Ionization potential
- yttrium (Y): 6.22 eV
- zirconium (Zr): 6.63 eV
- niobium (Nb): 6.76 eV
- molybdenum (Mo): 7.09 eV
- technetium (Tc): 7.12 eV
- ruthenium (Ru): 7.36 eV